Computed values

We ran r²SCAN+U+rVV10 on chromium(III) oxychloride [Pmmn] and found that its J_s is 0.74 T.
When Lu3Ni7B2 [P63/mmc] is calculated with DFT (r2SCAN), the mean Bader basin volume V_Bader of Lu is 13.7 Å^3, the mean Bader basin volume V_Bader of Ni is 13.4 Å^3 and the mean Bader basin volume V_Bader of B is 8.0 Å^3.
When trigonal Ba3MgNb2O9(0001) on a rhombohedral MoS2(0001) substrate is calculated with r²SCAN+rVV10 with HSE06 band edges, the hole barrier from Ba3MgNb2O9 into MoS2 is 0.503 eV and the electron barrier from MoS2 into Ba3MgNb2O9 is 3.35 eV.
When Li8ZrO6 [R-3] is calculated with DFT (r2SCAN), the hole effective mass in the ab plane is 4.2 m_e and the m_h* along c is 2.0 m_e.
When Ba7Zr(BO3)6 [R-3] (at 300 K) is calculated with DFT (r2SCAN), the a-axis phonon thermal conductivity κ_ph is 0.95 W m-1 K-1, the lattice thermal conductivity along the b axis is 0.95 W m-1 K-1 and the κ_L along c is 1.1 W m-1 K-1.
When B20 FeGe [P213] is calculated with DFT (r2SCAN), the largest atomic magnetic moment is 2.26 μ_B, the J_s is 0.00 T, the abs(P(E_F)) is 0.00 % and the magnetic energy difference ΔE = E_other − E_FM (lowest-energy other order) is -16 meV per magnetic atom. When FeGe (P213) is measured, the ordered moment is 1 μB (for Fe) and the saturation moment per atom is 0.5 μB (cubic B20).
When CeCuAsH [P-3m1] is calculated with DFT (r2SCAN), the ε′(633 nm) is 16 and the dielectric loss factor ε″ at 633 nm wavelength is 17.
We ran Boltzmann equation in r²SCAN on TlPbTa3O7(TeO3)F2 [P212121] (temperature: 300) and found that its mean κ_lat at T = 300 K obtained by solving the phonon Boltzmann equation with r2SCAN force constants is 0.69 W m-1 K-1, its lowest principal lattice thermal conductivity at 300 K from the phonon Boltzmann equation with r2SCAN force constants is 0.62 W m-1 K-1, its lattice thermal conductivity anisotropy ratio κ_max/κ_min at 300 K (BTE, r2SCAN) is 1.22, its mean phonon Γ/ω (r2SCAN, 300 K) is 5.5 % and its wave-like tunneling fraction of the lattice thermal conductivity at 300 K calculated with r2SCAN is 76 %.
When NiRhTeO6 [P42nm] (temperature: 300) is calculated with Boltzmann equation in PET-OMat, on a structure that the potential relaxed and DFT didn't (remark: without scattering by spins), the mean phonon thermal conductivity κ_ph at 300 K from the Peierls-Boltzmann equation with a learned interatomic potential is 18.87 W m-1 K-1, the κ_ph at 300 K along the most thermally conductive direction, from the BTE using a machine learning potential (MLP) is 22.38 W m-1 K-1, the smallest eigenvalue of κ_lat (ML potential, phonon BTE, T = 300 K) is 17.12 W m-1 K-1, the lattice thermal conductivity anisotropy ratio κ_max/κ_min at 300 K (BTE, machine-learned potential) is 1.31, the directionally averaged lattice thermal conductivity κ_L of the isotopically pure crystal at 300 K from the phonon BTE with an ML potential is 19.33 W m-1 K-1 and the phonon thermal conductivity along a at 300 K from the BTE with MLIP force constants is 17.12 W m-1 K-1.
When Chevrel-phase UMo6S8 is calculated with DFT (r2SCAN), the mean Bader basin volume V_Bader of U is 21.1 Å^3, the mean Bader basin volume V_Bader of Mo is 13.2 Å^3 and the mean Bader basin volume V_Bader of S is 21.8 Å^3.
When NaIn(AsO4)F [C2/c] is calculated with DFT (r2SCAN), the Bader partial charge averaged over Na sites is 0.90 e, the Bader partial charge averaged over In sites is 2.12 e, the Bader partial charge averaged over As sites is 2.85 e, the Bader partial charge averaged over O sites is -1.27 e and the Bader partial charge averaged over F sites is -0.79 e.
We ran r²SCAN+rVV10 shifted to the HSE06 gap on K2NaMgBr5 [Cmc21] and found that its refractive index in the long-wavelength limit is 1.71, its ε_∞ is 2.92, its index of refraction n for 589 nm light is 1.74, its Δn (long-wavelength limit) is 0.015, its birefringence at 589 nm is 0.017 and its Abbe number V_d is 37.
When Cu6InO8 [Fm-3m] is calculated with DFT (r2SCAN), the total magnetic moment per atom is 0.1 μB per atom.
We ran DFT (r2SCAN) on Rh2ZnAl [Pmma] and found that its Rh 4d contribution to N(E_F) in states per eV per Rh atom is 0.40, its Zn 3d contribution to N(E_F) in states per eV per Zn atom is 0.017 and its Al 3p contribution to N(E_F) in states per eV per Al atom is 0.13.
We ran MACE-MPA-0 (machine-learned potential) on Zr2AlSi2 [Immm] and found that its E_f is -0.8 eV/atom.
When Mg3Au2Cu [Cmmm] (on the lattice of Mg3Ir2Cu) is calculated with DFT (PBEsol), the lowest zone-center optical phonon frequency (negative if imaginary) is 55.58 1/cm.